{"compound": "rhombohedral Cu3Mg2SbO6", "space_group": "R-3c", "method": "hybrid DFT (HSE06)", "calculated minimum direct band gap [eV]": 2.50}
{"compound": "orthorhombic BaBi2Te4", "space_group": "Cmcm", "method": "hybrid DFT (HSE06)", "calculated minimum direct band gap [eV]": 0.99, "bandgap calculated with spin–orbit coupling (SOC) [eV]": 0.00}
{"compound": "alabandite (manganese sulfide)", "system": "geometry optimized with r2SCAN", "method": "CAM-B3LYP", "calculated minimum direct band gap [eV]": 6.33}
{"compound": "monoclinic NiTeO4", "space_group": "P2_1/c", "method": "hybrid DFT (HSE06)", "calculated minimum direct band gap [eV]": 2.83, "calculated density [g/cm³]": 6.32, "E_hull (compound itself excluded from the hull) [meV per atom]": -58}
{"compound": "NiIn2S4", "space_group": "Imma", "method": "hybrid DFT (HSE06)", "calculated minimum direct band gap [eV]": 1.92}
{"compound": "orthorhombic FrMgNiF6", "space_group": "Imma", "method": "hybrid DFT (HSE06)", "calculated minimum direct band gap [eV]": 3.12, "bandgap calculated with spin–orbit coupling (SOC) [eV]": 3.12}
{"compound": "orthorhombic Rb2BaMgBi2", "space_group": "Pmc2_1", "method": "r2SCAN+rVV10", "calculated minimum direct band gap [eV]": 0.45, "bandgap calculated with spin–orbit coupling (SOC) [eV]": 0.00}
{"compound": "cerussite (lead carbonate)", "experimental value": "band gap = 4.4 eV, density = 6.55 g/cm³ (cerussite, from specific gravity)", "method": "HSE06+D3", "calculated minimum direct band gap [eV]": 4.78, "calculated density [g/cm³]": 6.62, "E_hull (compound itself excluded from the hull) [meV per atom]": -91}
{"compound": "cubic Cs12SiTe3F10", "space_group": "Im-3m", "method": "hybrid DFT (HSE06)", "calculated minimum direct band gap [eV]": 3.24, "bandgap calculated with spin–orbit coupling (SOC) [eV]": 3.02, "calculated density [g/cm³]": 4.42, "E_hull (compound itself excluded from the hull) [meV per atom]": 7}
{"compound": "tetragonal Zn2GeS4", "space_group": "I-42m", "method": "HSEsol", "calculated minimum direct band gap [eV]": 3.64, "bandgap calculated with spin–orbit coupling (SOC) [eV]": 3.62, "calculated density [g/cm³]": 3.78, "E_hull (compound itself excluded from the hull) [meV per atom]": 9}
{"compound": "HgGaSeCl", "space_group": "P3m1", "method": "hybrid DFT (HSE06)", "calculated minimum direct band gap [eV]": 2.43, "bandgap calculated with spin–orbit coupling (SOC) [eV]": 1.61, "calculated smallest direct gap including spin–orbit coupling (SOC) [eV]": 2.41}
{"compound": "tetragonal Sr2TaVO6", "space_group": "I4/m", "method": "hybrid DFT (HSE06)", "calculated minimum direct band gap [eV]": 2.12, "bandgap calculated with spin–orbit coupling (SOC) [eV]": 2.06}
{"compound": "6H-Ba3ZnIr2O9", "method": "hybrid DFT (HSE06)", "calculated minimum direct band gap [eV]": 1.01}
{"compound": "monoclinic Cs3KSnO4", "space_group": "P2_1/c", "method": "hybrid DFT (HSE06)", "calculated minimum direct band gap [eV]": 4.06}
{"compound": "monoclinic MnP2O6 (manganese(II) metaphosphate)", "space_group": "C2/c", "method": "hybrid DFT (HSE06)", "calculated minimum direct band gap [eV]": 5.76}
{"compound": "Fe2CrCl8", "space_group": "Cm", "method": "hybrid DFT (HSE06)", "calculated minimum direct band gap [eV]": 1.35}
{"compound": "Sb2TeS2", "space_group": "R3m", "method": "hybrid DFT (HSE06)", "calculated minimum direct band gap [eV]": 1.05, "bandgap calculated with spin–orbit coupling (SOC) [eV]": 0.72}
{"compound": "triclinic Sr4ZrN4", "space_group": "P-1", "method": "hybrid DFT (HSE06)", "calculated minimum direct band gap [eV]": 1.88}
{"compound": "In6MoO12", "space_group": "R-3", "method": "hybrid DFT (HSE06)", "calculated minimum direct band gap [eV]": 3.72, "bandgap calculated with spin–orbit coupling (SOC) [eV]": 3.66}
{"compound": "MoBe2C2", "space_group": "P63/mmc", "method": "r2SCANh", "calculated minimum direct band gap [eV]": 0.22, "calculated density [g/cm³]": 5.73, "E_hull (compound itself excluded from the hull) [meV per atom]": 5}
{"compound": "orthorhombic Ca5In2Sb2P4", "space_group": "Pbam", "method": "hybrid DFT (HSE06)", "calculated minimum direct band gap [eV]": 0.43}
{"compound": "trigonal AgUBr6", "space_group": "P-31m", "method": "hybrid DFT (HSE06)", "calculated minimum direct band gap [eV]": 2.24}
{"compound": "cubic Pm2O3 (promethium oxide)", "space_group": "Ia-3", "method": "hybrid DFT (HSE06)", "remark": "4f levels left out", "calculated minimum direct band gap [eV]": 5.23}
{"compound": "monoclinic PdPtCl6", "space_group": "C2/m", "method": "hybrid DFT (HSE06)", "calculated minimum direct band gap [eV]": 2.00, "bandgap calculated with spin–orbit coupling (SOC) [eV]": 1.78, "calculated smallest direct gap including spin–orbit coupling (SOC) [eV]": 2.06}
{"compound": "cubic Mg3NF3", "space_group": "Pm-3m", "method": "GW (G0W0@r2SCAN)", "calculated minimum direct band gap [eV]": 7.05, "quasiparticle weight at the valence band maximum": 0.81, "Z factor at the conduction band edge": 0.87}
{"compound": "tetragonal Cs2NpF8", "space_group": "I4/mmm", "method": "hybrid DFT (HSE06)", "calculated minimum direct band gap [eV]": 3.25}
{"compound": "LiGaO2", "space_group": "Pna21", "system": "on the r2SCAN structure", "experimental value": "band gap = 5.2 eV", "method": "QSGW", "calculated minimum direct band gap [eV]": 7.78}
{"compound": "Li3PuCl7", "space_group": "Cm", "method": "hybrid DFT (HSE06)", "calculated minimum direct band gap [eV]": 2.30}
{"compound": "rhombohedral RbErO2", "space_group": "R-3m", "method": "DFT (r2SCAN)", "remark": "4f levels left out", "calculated minimum direct band gap [eV]": 4.34}
{"compound": "RbCu2VS4", "space_group": "Ama2", "experimental value": "band gap = 1.45 eV (optical measurement)", "method": "DFT (r2SCAN)", "calculated minimum direct band gap [eV]": 1.39}
{"compound": "orthorhombic Sr3ScAs3", "space_group": "Cmce", "method": "hybrid DFT (HSE06)", "calculated minimum direct band gap [eV]": 1.95}
{"compound": "monoclinic C4H8K2N4NiO10", "space_group": "P2_1/c", "method": "hybrid DFT (HSE06)", "calculated minimum direct band gap [eV]": 4.01, "bandgap calculated with spin–orbit coupling (SOC) [eV]": 3.91}